First-principles data

crystal & space group & system & theory & remark & result & experiment \\
\hline
TlPuHF$_6$ & #1 & - & r²SCAN & - & energy above hull 84 meV/atom; cohesive energy 4.36 eV/atom; density 6.23 g/cm³; formation energy with spin-orbit coupling -2.919 eV/atom & - \\
Mg$_2$I$_3$Br & #12 & - & r2SCAN+rVV10 & - & field gradient Vzz (Br) -6.54 ×10²¹ V/m²; field gradient's asymmetry (Br) 0.49; quadrupole coupling size (Br) 48.8 MHz; highest NQR line (Br) 25.3 MHz & - \\
LiRuNiGa & #216 & - & PET-OMat-S (machine-learned potential) & - & volume 12 Å³/atom & - \\
ZrTi$_3$N & #221 & - & r²SCAN & - & absorption of a small sphere in water (400 to 700 nm) 12 μm²/μm³; absorption of a small sphere in water (700 to 1350 nm) 5.2 μm²/μm³ & - \\
defect chalcopyrite HgIn$_2$Se$_4$ & - & - & HSE06 & - & calculated least direct gap 1.45 eV; calculated band gap with spin-orbit coupling 1.31 eV & band gap = 1.45 eV \\
MoRu$_2$ & #63 & - & r2SCAN+rVV10 & - & density of states within about 0.2 eV of the Fermi level 0.942 states/eV per atom & - \\
CoCO$_3$ & #62 & T/K = 300 & r2SCAN+U & - & lattice thermal conductivity (a) 6.5 W/(m K); lattice thermal conductivity (b) 7.2 W/(m K); lattice thermal conductivity (c) 6.0 W/(m K) & - \\
CaLaPt & #123 & - & r²SCAN & - & density 6.22 g/cm³; energy above competing phases 8 meV/atom; cohesive energy 4.78 eV/atom; states at Fermi level 0.69 per eV per atom & - \\
Y$_6$CuTe$_5$ & #12 & - & r2SCAN+rVV10 & - & elastic constant (C11) 105 GPa; elastic constant (C12) 30.4 GPa; elastic constant (C13) 42.2 GPa; elastic constant (C22) 105 GPa; elastic constant (C23) 41.4 GPa; elastic constant (C33) 92.4 GPa & - \\
RbFeCrTe$_3$ & #11 & - & r2SCAN+rVV10 & - & magnetisation 0.056 T; spin polarisation at Fermi level -19 % & - \\
antiperovskite Ca$_3$SnO & - & (110) biaxial strain, ε = +1.5% & HSE06 & - & density 3.671 g/cm³; mean distance to the nearest neighbour 2.625 Å; shortest distance from Sn to its first shell of neighbours 3.396 Å; longest distance from Sn to its first shell of neighbours 3.465 Å; strain normal to the (110) plane -0.513 % & - \\
LuNbO$_4$ & #13 & Co$_{Nb}$ defect & r2SCAN with HSE06 band edges & further charges may be stable & emission width at 300 K (electron capture at charge -1) 0.57 eV & - \\
Ta3SiC2 & P63/mmc & (10-12) surface & r²SCAN & - & work function 4.0 eV & - \\
La$_2$Co$_3$ZnGe$_4$ & #115 & - & r²SCAN & - & states at the Fermi level per eV per atom of its element (La 5d) 0.61; states at the Fermi level per eV per atom of its element (La 4f) 0.092; states at the Fermi level per eV per atom of its element (Co 3d) 1.00; states at the Fermi level per eV per atom of its element (Zn 3d) 0.008; states at the Fermi level per eV per atom of its element (Ge 4s) 0.026; states at the Fermi level per eV per atom of its element (Ge 4p) 0.31 & - \\
wurtzite ZnO & - & Li$_{i}$ migration, +1 charge state & RPA+ on HSE06's orbitals & this method missed its lab check & migration barrier (along [0 0 1]) 0.68 eV & - \\
perovskite GdGaO$_3$ & - & - & r²SCAN & - & calculated band gap 4.7 eV & - \\
GaSc$_2$N$_3$ & #38 & - & HSE06 & - & calculated smallest direct gap 2.202 eV & - \\
NaGeVS$_3$ & #11 & - & r2SCAN+rVV10 & - & energy above hull 36 meV/atom; cohesive energy 4.23 eV/atom; density 3.36 g/cm³ & - \\
double perovskite Ba$_2$YSbO$_6$ & - & Si$_{Sb}$ defect & HSE06 & - & transition level above valence band (0/-1) 1.15 eV; transition level below conduction band (0/-1) 4.58 eV & - \\
LaRhGe & #14 & - & r²SCAN & - & unscreened plasma energy of free electrons 1.97 eV; least unscreened plasma energy over polarisations 1.73 eV; lowest plasmon 13.39 eV; sunlight absorbed by an opaque piece 48 %; daylight through a 10 nm film 21 %; width of hyperbolic range 0.00 eV & - \\
C10H20N4O4S & P-1 & - & r2SCAN+rVV10 & - & distance to the next valence band 0.06 eV & - \\
ferroelectric LiTaO$_3$ & - & - & the RPA on the volume (on r2SCAN's orbitals) & - & volume by the RPA 10.44 Å³ per atom & volume = 10.57 Å³/atom (293 K, diffraction) \\
LaZnPO & #166 & under uniaxial strain of -1.5% in the [11-20] direction & HSE03 & - & lowest optical phonon at the zone centre (negative if imaginary) 77.87 cm⁻¹ & - \\
Co2Ir & Cm & - & r²SCAN & - & sizes of spin moments (with spin-orbit coupling, Ir) 0.50 μB; net spin moment (with spin-orbit coupling) 4.28 μB per formula unit & - \\